First-principles data

Hf2 S5 Se1 Ti1 (Cm, no. 8), +1.5% uniaxial strain along [100] / HSE06+D3(BJ) (remark: without LO-TO splitting) / highest phonon wavenumber at q = 0 (without LO–TO splitting) 357 cm⁻¹
C₆H₈FeN₄O₃ (P-1, no. 2) / r²SCAN+rVV10 / Bader partial charge averaged over Fe sites 1.04 e / Bader partial charge averaged over C sites 0.53 e / Bader partial charge averaged over O sites -0.73 e / Bader partial charge averaged over N sites -0.67 e / Bader partial charge averaged over H sites 0.08 e
Ga2 Hf1 Mn1 (P4/mmm, no. 123) / r2SCAN / mean Hf Bader volume 14.9 Å^3 / mean Mn Bader volume 14.5 Å^3 / mean Ga Bader volume 18.1 Å^3
S1 Se1 Te2 Zn4 (I-42m, no. 121) / PBEsol (remark: without LO-TO splitting) / highest phonon wavenumber at q = 0 (without LO–TO splitting) 279 cm⁻¹
copper gallium diselenide (P3m1, no. 156) / r2SCAN (remark: without LO-TO splitting) / highest phonon wavenumber at q = 0 (without LO–TO splitting) 277 cm⁻¹ [measured: CuGaSe2 (I-42d): highest zone-centre phonon = 257 cm⁻¹ (polarised infrared reflectivity)]
Ag1 Cu1 In4 (P4/mmm, no. 123) / HSE06 / N(E) within ~0.2 eV of E_F 0.309 states/eV per atom
Al2 As5 Ga4 Sb1 (P3m1, no. 156) / PET-MAD-S 1.6 (machine-learned potential) / mean atomic volume 23.9 Å³/atom
K2 Li1 Na1 S2 (P-4m2, no. 115) / PET-MAD-S 1.6 (machine-learned potential) / elastic stiffness constant C44 13.13 GPa / ν_H 0.279 / longitudinal wave velocity of the polycrystalline aggregate 4.855 km s⁻¹ / transverse sound velocity v_t of the polycrystalline aggregate 2.689 km s⁻¹ / elastic Debye temperature θ_D 310.1 K
Fe5 Si1 (C2/m, no. 12), no spin / LDA / mean atomic volume 9.9 Å³/atom
Zr2NbIn (P4/mmm) / r2SCAN / E_f -0.22 eV per atom
Fe1 Hf1 (Pm-3m, no. 221), elements: metals / r2SCAN / ΔE for the lowest-energy site swap of two unlike atoms 3.16 eV
Ba1 Cu2 O2 (I4₁/amd, no. 141), (100) surface, slab: large / the study of adsorption in HSE06+D4 (starting from r²SCAN's structures) / adsorption energy E_ads of CO calculated using HSE06 with the D4 dispersion correction -1.50 eV
K2Sb4O11 (C2/m) / r²SCAN + spin-orbit coupling / valence-band spin splitting Δ_v 0.00 meV / spin-splitting parameter α of the valence band 0.00 eV Å / conduction-band spin splitting 0.00 meV / k-linear conduction-band spin-splitting coefficient 0.00 eV Å
Ag4 Au1 Zn5 (P4/mmm, no. 123) / r2SCAN / reflectivity for light of wavelength 450 nm 58 % / reflectivity for light of wavelength 550 nm 58 % / reflectivity for light of wavelength 633 nm 85 % / reflectivity for light of wavelength 650 nm 89 %
CsCl-type LaCd (Pm-3m, no. 221) / PBEsol / mean atomic volume 28.9 Å³/atom [measured: volume = 29.66 Å³/atom (diffraction)]
α-Na₂CuP₂O₇ / HSE06 / largest sphere-integrated Cu moment magnitude 0.77 μB